DFT results

Experimentally, GdIr2 (Fd-3m) has a formation enthalpy of -210 kJ/mol (powder, direct synthesis calorimetry). r2SCAN meta-GGA gives GdIr2 in Fd-3m an energy above hull of 0.0 meV/atom, a cohesive energy of 6.92 eV/atom, a states at Fermi level of 0.45 per eV per atom, an unenhanced Sommerfeld coefficient of 3.18 mJ/(mol K²), a density of 16.62 g/cm³ and a formation energy with spin-orbit coupling of -0.838 eV/atom.
r2SCAN meta-GGA gives platinum gallium antimonide (Pt<sub>12</sub>Ga<sub>3</sub>Sb) in P4/mmm an energy above hull of 23 meV/atom, a cohesive energy of 5.35 eV/atom, a states at Fermi level of 0.44 per eV per atom, an unenhanced Sommerfeld coefficient of 16.6 mJ/(mol K²), a density of 18.08 g/cm³ and a formation energy with spin-orbit coupling of -0.370 eV/atom.
r2SCAN meta-GGA gives K3Y2HfS6 in C2/m an energy above hull of 34 meV/atom, a cohesive energy of 4.90 eV/atom, a states at Fermi level of 0.35 per eV per atom, an unenhanced Sommerfeld coefficient of 9.8 mJ/(mol K²), a density of 3.77 g/cm³ and a formation energy with spin-orbit coupling of -1.996 eV/atom.
r2SCAN meta-GGA predicts that Zr2PtGe2 in P4/mbm has an energy above hull of 129 meV/atom, a cohesive energy of 5.86 eV/atom, a states at Fermi level of 0.57 per eV per atom, an unenhanced Sommerfeld coefficient of 6.65 mJ/(mol K²), a density of 9.76 g/cm³ and a formation energy with spin-orbit coupling of -0.886 eV/atom.
r2SCAN meta-GGA predicts that ZnInSn<sub>2</sub> intermetallic in P4/mmm has an energy above hull of 185 meV/atom, a cohesive energy of 2.42 eV/atom, a states at Fermi level of 0.47 per eV per atom, an unenhanced Sommerfeld coefficient of 4.40 mJ/(mol K²), a density of 7.19 g/cm³ and a formation energy with spin-orbit coupling of 0.184 eV/atom.
r2SCAN meta-GGA gives In5Sn4Bi2 in C2/m an energy above hull of 122 meV/atom, a cohesive energy of 2.60 eV/atom, a states at Fermi level of 0.45 per eV per atom, an unenhanced Sommerfeld coefficient of 11.8 mJ/(mol K²), a density of 7.80 g/cm³ and a formation energy with spin-orbit coupling of 0.091 eV/atom.
r²SCAN+rVV10 predicts that SrEuAuBi intermetallic in F-43m has an energy above hull of 52 meV/atom, a cohesive energy of 3.64 eV/atom, a states at Fermi level of 0.04 per eV per atom, an unenhanced Sommerfeld coefficient of 0.36 mJ/(mol K²), a density of 8.96 g/cm³ and a formation energy with spin-orbit coupling of -0.944 eV/atom.
r2SCAN meta-GGA predicts that MgPt2P in Pnma has an energy above hull of 93 meV/atom, a cohesive energy of 4.83 eV/atom, a states at Fermi level of 0.22 per eV per atom, an unenhanced Sommerfeld coefficient of 2.04 mJ/(mol K²), a density of 11.77 g/cm³ and a formation energy with spin-orbit coupling of -0.680 eV/atom.
r2SCAN meta-GGA gives Sr<sub>4</sub>TlSn<sub>3</sub> intermetallic in Pmm2 an energy above hull of 0.0 meV/atom, a cohesive energy of 3.12 eV/atom, a states at Fermi level of 0.26 per eV per atom, an unenhanced Sommerfeld coefficient of 4.80 mJ/(mol K²), a density of 5.36 g/cm³ and a formation energy with spin-orbit coupling of -0.754 eV/atom.
r2SCAN meta-GGA predicts that TiNiAl<sub>2</sub> intermetallic in P4/mmm has an energy above hull of 14 meV/atom, a cohesive energy of 4.71 eV/atom, a states at Fermi level of 0.44 per eV per atom, an unenhanced Sommerfeld coefficient of 4.16 mJ/(mol K²) and a density of 4.82 g/cm³.
r2SCAN meta-GGA gives HoMn<sub>4</sub>Al<sub>8</sub> intermetallic in I4/mmm an energy above hull of 0.0 meV/atom, a states at Fermi level of 0.29 per eV per atom, an unenhanced Sommerfeld coefficient of 9.0 mJ/(mol K²), a density of 4.99 g/cm³ and a net moment without 4f moments of 0.00 μB per formula unit.
r2SCAN meta-GGA predicts that lanthanum magnesium silicide (La<sub>3</sub>Mg<sub>4</sub>Si<sub>4</sub>) in Immm has an energy above hull of 41 meV/atom, a cohesive energy of 3.92 eV/atom, a states at Fermi level of 0.47 per eV per atom, an unenhanced Sommerfeld coefficient of 12.1 mJ/(mol K²) and a density of 4.01 g/cm³.
r2SCAN meta-GGA gives MgPd6Te in P4/mmm an energy above hull of 61 meV/atom, a cohesive energy of 3.92 eV/atom, a states at Fermi level of 0.54 per eV per atom, an unenhanced Sommerfeld coefficient of 10.24 mJ/(mol K²), a density of 10.36 g/cm³ and a formation energy with spin-orbit coupling of -0.341 eV/atom.
r2SCAN meta-GGA predicts that potassium lithium gold arsenide (KLi<sub>2</sub>Au<sub>2</sub>As<sub>2</sub>) in R-3m has an energy above hull of 0.0 meV/atom, a cohesive energy of 2.98 eV/atom, a states at Fermi level of 0.14 per eV per atom, an unenhanced Sommerfeld coefficient of 2.31 mJ/(mol K²), a density of 6.75 g/cm³ and a formation energy with spin-orbit coupling of -0.614 eV/atom.
r2SCAN meta-GGA predicts that TaMnAl intermetallic in Imma has an energy above hull of 0.0 meV/atom, a cohesive energy of 5.24 eV/atom, a states at Fermi level of 0.25 per eV per atom, an unenhanced Sommerfeld coefficient of 1.74 mJ/(mol K²), a density of 9.72 g/cm³ and a formation energy with spin-orbit coupling of -0.315 eV/atom.
r2SCAN meta-GGA gives hafnium cobalt phosphide (Hf<sub>6</sub>CoP<sub>2</sub>) in P-62m an energy above hull of 49 meV/atom, a cohesive energy of 6.31 eV/atom, a states at Fermi level of 0.57 per eV per atom, an unenhanced Sommerfeld coefficient of 12.15 mJ/(mol K²), a density of 12.34 g/cm³ and a formation energy with spin-orbit coupling of -0.795 eV/atom.
r2SCAN meta-GGA gives MnPtCu<sub>2</sub> intermetallic in I4/mmm an energy above hull of 70 meV/atom, a cohesive energy of 4.48 eV/atom, a states at Fermi level of 0.33 per eV per atom, an unenhanced Sommerfeld coefficient of 3.16 mJ/(mol K²), a density of 11.83 g/cm³ and a formation energy with spin-orbit coupling of -0.297 eV/atom.
r2SCAN meta-GGA predicts that LaAgAuAl<sub>2</sub> intermetallic in I-4m2 has an energy above hull of 69 meV/atom, a cohesive energy of 4.05 eV/atom, a states at Fermi level of 0.53 per eV per atom, an unenhanced Sommerfeld coefficient of 6.25 mJ/(mol K²), a density of 7.78 g/cm³ and a formation energy with spin-orbit coupling of -0.585 eV/atom.
r2SCAN meta-GGA predicts that thallium americium fluoride (TlAm<sub>2</sub>F<sub>8</sub>) in C2/m has an energy above hull of 9 meV/atom, a cohesive energy of 4.72 eV/atom, a states at Fermi level of 0.70 per eV per atom, an unenhanced Sommerfeld coefficient of 18.1 mJ/(mol K²), a density of 8.12 g/cm³ and a formation energy with spin-orbit coupling of -3.509 eV/atom.
r2SCAN meta-GGA predicts that Ba4HgIn in P4/mmm has an energy above hull of 13 meV/atom, a cohesive energy of 2.26 eV/atom, a states at Fermi level of 0.62 per eV per atom, an unenhanced Sommerfeld coefficient of 8.82 mJ/(mol K²), a density of 5.07 g/cm³ and a formation energy with spin-orbit coupling of -0.446 eV/atom.
r2SCAN meta-GGA gives Nb2CoAl3 in P63/mmc an energy above hull of 0.0 meV/atom, a cohesive energy of 5.20 eV/atom, a states at Fermi level of 0.63 per eV per atom, an unenhanced Sommerfeld coefficient of 8.88 mJ/(mol K²) and a density of 6.10 g/cm³.
r²SCAN+rVV10 gives Ba3Ir in P63/mcm an energy above hull of 48 meV/atom, a cohesive energy of 3.72 eV/atom, a states at Fermi level of 0.69 per eV per atom, an unenhanced Sommerfeld coefficient of 6.52 mJ/(mol K²), a density of 5.13 g/cm³ and a formation energy with spin-orbit coupling of -0.114 eV/atom.
r2SCAN meta-GGA gives strontium platinum scandium oxide (Sr<sub>2</sub>PtScO<sub>6</sub>) in C2/m an energy above hull of 0.0 meV/atom, a cohesive energy of 5.55 eV/atom, a states at Fermi level of 0.38 per eV per atom, an unenhanced Sommerfeld coefficient of 8.9 mJ/(mol K²), a density of 6.65 g/cm³ and a formation energy with spin-orbit coupling of -2.539 eV/atom.
r2SCAN meta-GGA gives Ti3O in P312 an energy above hull of 10 meV/atom, a cohesive energy of 5.74 eV/atom, a states at Fermi level of 0.52 per eV per atom, an unenhanced Sommerfeld coefficient of 4.92 mJ/(mol K²) and a density of 4.90 g/cm³.